DFT results

We ran BEEF-vdW on B1 CaSe and found that its elastic constant C33 is 97.5 GPa, its elastic constant C44 is 27.4 GPa and its elastic constant C66 is 27.4 GPa. When hexagonal NbSe (P-6m2) is calculated with DFT (PBEsol), the elastic constant C33 is 321.4 GPa, the elastic constant C44 is 115.9 GPa, the Poisson's ratio (Hill average) is 0.278, the longitudinal speed of sound in a polycrystal is 5.854 km/s, the transverse speed of sound in a polycrystal is 3.249 km/s and the elastic Debye temperature is 416.8 K. We ran hybrid DFT (HSE06) on trigonal Hf2Zr2C (P-3m1) and found that its elastic constant C33 is 235.7 GPa, its elastic constant C44 is 58.42 GPa, its Poisson's ratio (Hill average) is 0.237, its longitudinal speed of sound in a polycrystal is 4.871 km/s, its transverse speed of sound in a polycrystal is 2.861 km/s and its elastic Debye temperature is 352.2 K. When FeAl (Pm-3m) is calculated with vdW-DF2, the elastic constant C33 is 226 GPa, the elastic constant C44 is 118 GPa and the elastic constant C66 is 118 GPa. We ran DFT (PBEsol) on Y2SiSe (I41/amd) and found that its elastic constant C33 is 179.7 GPa, its elastic constant C44 is 30.80 GPa, its Poisson's ratio (Hill average) is 0.240, its longitudinal speed of sound in a polycrystal is 5.304 km/s, its transverse speed of sound in a polycrystal is 3.102 km/s and its elastic Debye temperature is 357.1 K. Experimentally, KCl (Fm-3m) has a C44 of 6.25 GPa (rocksalt). When rock-salt KCl (Fm-3m) is calculated with PBE+D3, the elastic constant C33 is 46.1 GPa, the elastic constant C44 is 6.0 GPa and the elastic constant C66 is 6.0 GPa. In the lab, ZrSiO4 (I41/amd) shows a C33 of 490 GPa (zircon), a C44 of 113.6 GPa (ultrasonic pulse superposition and phase comparison) and a C66 of 48.92 GPa (zircon, 293 K, resonant ultrasound spectroscopy). When zircon (ZrSiO4) is calculated with r2SCAN+D3, the elastic constant C33 is 484 GPa, the elastic constant C44 is 111 GPa and the elastic constant C66 is 48.7 GPa. When tetragonal CaLiGa3 (I-4m2) is calculated with hybrid DFT (HSE06), the elastic constant C33 is 86.49 GPa, the elastic constant C44 is 30.80 GPa, the Poisson's ratio (Hill average) is 0.239, the longitudinal speed of sound in a polycrystal is 4.609 km/s, the transverse speed of sound in a polycrystal is 2.700 km/s and the elastic Debye temperature is 329.9 K. When trigonal NaLi2IrH6 (P-3m1) is calculated with SG4, the elastic constant C33 is 78.41 GPa, the elastic constant C44 is 4.94 GPa and the Poisson's ratio (Hill average) is 0.255. We ran r2SCAN+rVV10 on cubic CeOs4P12 (Im-3) and found that its elastic constant C33 is 374 GPa, its elastic constant C44 is 130 GPa and its elastic constant C66 is 130 GPa. In experiments on SrClF (P4/nmm), the C33 is 76.8 GPa (ultrasonic and Brillouin scattering), the C44 is 28.7 GPa (ultrasonic and Brillouin scattering) and the C66 is 31.5 GPa (ultrasonic and Brillouin scattering). When PbFCl-type SrClF is calculated with hybrid DFT (HSE06), the elastic constant C33 is 68.0 GPa, the elastic constant C44 is 26.3 GPa and the elastic constant C66 is 28.1 GPa. We ran DFT (r2SCAN) on tetragonal Lu5Ru4In (P4/mmm) and found that its elastic constant C33 is 134.5 GPa, its elastic constant C44 is 51.40 GPa, its Poisson's ratio (Hill average) is 0.292, its longitudinal speed of sound in a polycrystal is 3.854 km/s, its transverse speed of sound in a polycrystal is 2.088 km/s and its elastic Debye temperature is 257.5 K. When tetragonal SrCo2Sn2 (I4/mmm) is calculated with hybrid DFT (HSE06), the elastic constant C33 is 112.8 GPa, the elastic constant C44 is 45.18 GPa, the Poisson's ratio (Hill average) is 0.242, the longitudinal speed of sound in a polycrystal is 4.448 km/s, the transverse speed of sound in a polycrystal is 2.594 km/s and the elastic Debye temperature is 311.7 K. Experiment gives TiFe (Pm-3m) a C44 of 74.9 GPa (B2 (CsCl type), ultrasonic resonance and velocity). When B2 TiFe is calculated with r2SCAN+D4, the elastic constant C33 is 430 GPa, the elastic constant C44 is 94.2 GPa and the elastic constant C66 is 94.2 GPa. We ran hybrid DFT (HSE06) on Ta2Mo (P4/nmm) and found that its elastic constant C33 is 328.2 GPa, its elastic constant C44 is 91.70 GPa, its Poisson's ratio (Hill average) is 0.321, its longitudinal speed of sound in a polycrystal is 4.858 km/s, its transverse speed of sound in a polycrystal is 2.493 km/s and its elastic Debye temperature is 322.3 K. When chalcopyrite CdSnAs2 is calculated with rVV10, the elastic constant C33 is 63.4 GPa, the elastic constant C44 is 28.8 GPa and the elastic constant C66 is 28.2 GPa. When diopside (CaMgSi2O6) (C2/c) is calculated with vdW-DF3-opt2, the elastic constant C33 is 263 GPa, the elastic constant C44 is 79.3 GPa and the elastic constant C66 is 75.9 GPa. When rock-salt YbSe (Fm-3m) is calculated with rev-vdW-DF2, the elastic constant C33 is 150 GPa, the elastic constant C44 is 29.4 GPa and the elastic constant C66 is 29.4 GPa. We ran DFT (PBEsol) on tetragonal LaPd3Si (P4mm) and found that its elastic constant C33 is 193.2 GPa, its elastic constant C44 is 52.97 GPa, its Drude plasma energy (mean over directions) is 4.147 eV, its Drude plasma energy (in the basal plane) is 3.598 eV, its Drude plasma energy (along c) is 5.071 eV and its resistivity times mean free path, ρλ (mean over directions) is 15.31 10⁻¹⁶ Ω m². Experiment gives Y3Fe5O12 (Ia-3d) a C44 of 76.4 GPa (garnet, single crystal, 298 K, adiabatic). When YIG (Y3Fe5O12) is calculated with r2SCAN+D3, the elastic constant C33 is 272 GPa, the elastic constant C44 is 74.8 GPa and the elastic constant C66 is 74.8 GPa. We ran DFT (PBEsol) on trigonal TiTa2WN4 (P3m1) and found that its elastic constant C33 is 799.2 GPa, its elastic constant C44 is 223.9 GPa, its Poisson's ratio (Hill average) is 0.220, its longitudinal speed of sound in a polycrystal is 7.109 km/s, its transverse speed of sound in a polycrystal is 4.258 km/s and its elastic Debye temperature is 646.7 K. We ran LAK on NaCrSi2O6 (C2/c) and found that its elastic constant C33 is 315 GPa, its elastic constant C44 is 77.2 GPa and its elastic constant C66 is 105 GPa. As measured, YAl3(BO3)4 (R32) has a C33 of 270.9 GPa (295 K, ultrasonic pulse-echo) and a C44 of 74.9 GPa (295 K, ultrasonic pulse-echo). When huntite-type YAl3(BO3)4 is calculated with BLYP, the elastic constant C33 is 247 GPa, the elastic constant C44 is 65.7 GPa and the elastic constant C66 is 94.4 GPa. When cubic NbRh3 (Pm-3m) is calculated with OFR2, the elastic constant C33 is 439 GPa, the elastic constant C44 is 196 GPa and the elastic constant C66 is 196 GPa. When tetragonal BaZnAg2Ga (I4mm) is calculated with DFT (PBEsol), the elastic constant C33 is 76.26 GPa, the elastic constant C44 is 15.84 GPa, the highest zone-centre vibration of the computed cell is 167.9 cm⁻¹, the energy of mixing from BaZn3Ga and BaAg3Ga in the I4mm structure is -10.79 meV/atom, the Poisson's ratio (Hill average) is 0.381 and the longitudinal speed of sound in a polycrystal is 3.232 km/s. When YRu2GeP (I4mm) is calculated with DFT (PBEsol), the elastic constant C33 is 256.9 GPa, the elastic constant C44 is 82.14 GPa, the Drude plasma energy (mean over directions) is 4.655 eV, the Drude plasma energy (in the basal plane) is 3.885 eV, the Drude plasma energy (along c) is 5.901 eV and the resistivity times mean free path, ρλ (mean over directions) is 14.59 10⁻¹⁶ Ω m². We ran DFT (PBEsol) on tetragonal Rb2CaMgSb2 (P-4m2) and found that its elastic constant C33 is 32.02 GPa, its elastic constant C44 is 8.46 GPa, its Poisson's ratio (Hill average) is 0.262, its longitudinal speed of sound in a polycrystal is 3.189 km/s, its transverse speed of sound in a polycrystal is 1.812 km/s and its elastic Debye temperature is 181.1 K. When hexagonal AgCuGa2O4 (P-6m2) is calculated with DFT (PBEsol), the elastic constant C33 is 465.0 GPa, the elastic constant C44 is 20.92 GPa and the Poisson's ratio (Hill average) is 0.349. We ran DFT (PBEsol) on rhombohedral Ta5V2 (R-3m) and found that its elastic constant C33 is 276.7 GPa, its elastic constant C44 is 62.23 GPa, its Poisson's ratio (Hill average) is 0.363, its longitudinal speed of sound in a polycrystal is 4.419 km/s, its transverse speed of sound in a polycrystal is 2.051 km/s and its elastic Debye temperature is 270.9 K. We ran DFT (PBEsol) on YRu2GeAs (I4mm) and found that its elastic constant C33 is 248.6 GPa, its elastic constant C44 is 66.78 GPa, its Poisson's ratio (Hill average) is 0.288, its longitudinal speed of sound in a polycrystal is 5.523 km/s, its transverse speed of sound in a polycrystal is 3.012 km/s and its elastic Debye temperature is 387.6 K. We ran hybrid DFT (HSE06) on tetragonal HfTaNb2Ge2 (I4mm) and found that its elastic constant C33 is 356.6 GPa, its elastic constant C44 is 54.06 GPa and its Poisson's ratio (Hill average) is 0.336. We ran vdW-DF3-opt2 on rhombohedral KAl3(SO4)2(OH)6 (R-3m) and found that its elastic constant C33 is 77.3 GPa, its elastic constant C44 is 48.9 GPa and its elastic constant C66 is 70.3 GPa.